Tellurium
Electron affinity: 1.97 eV

Dysprosium
Electron affinity: 0.015 eV

Calcium
Electron affinity: 0.025 eV

Fluorine
Electron affinity: 3.40 eV

Lithium
Electron affinity: 0.62 eV

Boron
Electron affinity: 0.28 eV

Iron
Electron affinity: 0.15 eV

Sulfur
Electron affinity: 2.08 eV

Argon
Electron affinity: no stable anion

Hydrogen
Electron affinity: 0.75 eV